According to r²SCAN, β-H2NiO2 has a formation energy of -1.10 eV/atom. As measured, it has a formation enthalpy of -128.6 kcal/mol (C6 type, 298 K). At the r²SCAN level, tetragonal H7Mg2Mn [P42nm, tetragonal] (non-spin-polarized) shows a density of 2.52 g/cm³ and a cohesive energy of 2.52 eV/atom. According to LDA, tetragonal IrZr2(101) surface [I4/mcm, tetragonal] (thickness t = 6.4 Å) has a calculated band gap of 0.00 eV. As measured, bulk IrZr2 (I4/mcm) has a band gap of 0 eV (a metal, no gap). At the r²SCAN with the coupling to phonons level, tetragonal GeTh2 [I4/mcm, tetragonal] shows a Sommerfeld coefficient γ in r2SCAN of 5.40 mJ/(mol K²). According to PBE0@PBE, rhombohedral CNNaO [R3m, rhombohedral] (-0.75% (0001) biaxial strain) has a calculated band gap of 6.72 eV. According to HSE06, Cs4BiMgCl3 [P4/nmm] has a calculated least direct gap of 1.15 eV. At the optB86b-vdW level, AuSiP [P63mc] shows a volume of 20.3 Å³/atom. At the r²SCAN+rVV10 level, hexagonal Pb3S7SiSn [P63, hexagonal] shows a volume of 24.2 Å³/atom. According to PBE, tetragonal B4Pu [P4/mbm, tetragonal] has a density of 9.45 g/cm³, an energy above competing phases of -111 meV/atom, a cohesive energy of 6.19 eV/atom and a states at Fermi level of 1.25 per eV per atom. When it is measured, the density is 9.265 g/cm³ (X-ray density). According to PBEsol, KF [Fm-3m] has a Poisson's ratio (Hill average) of 0.272, a longitudinal speed of sound in a polycrystal of 4.750 km/s, a transverse speed of sound in a polycrystal of 2.659 km/s and an elastic Debye temperature of 333.1 K. Measurements on it find a Poisson's ratio of 0.274 (298 K), a longitudinal speed of sound of 4.64 km/s (298 K), a transverse speed of sound of 2.587 km/s (298 K) and a Debye temperature of 336 K (measured at about half the Debye temperature). At the PBEsol level, wurtzite BeO [P63mc] (at 12 GPa) shows a change in volume of -4.910 %. At the PET-OMAD-S (machine-learned potential) level, LiMgP [Pnma] shows a lowest optical phonon at the zone centre (negative if imaginary) of 133.4 cm⁻¹. According to PBE, half-Heusler HfNiSi has an elastic constant C44 of 86.27 GPa, a Poisson's ratio (Hill average) of 0.262, a longitudinal speed of sound in a polycrystal of 5.437 km/s, a transverse speed of sound in a polycrystal of 3.087 km/s and an elastic Debye temperature of 403.1 K. At the PBE level, tetragonal InN2Sc [P4/mmm, tetragonal] (SL with (m, n) = (1, 1)) shows an electron effective mass of 0.12 m_e. According to r²SCAN, epsilon-Cu3Sn [Pmmn, orthorhombic] (non-spin-polarized) has a formation energy of 0.03 eV/atom. Experimentally, Cu3Sn (orthorhombic Cu3Ti type, Pmmn) has a formation enthalpy of -32.8 kJ/mol. According to r²SCAN, tetragonal BiInNa2 [P4/mmm, tetragonal] has a magnetic moment of 0.00 μB/atom.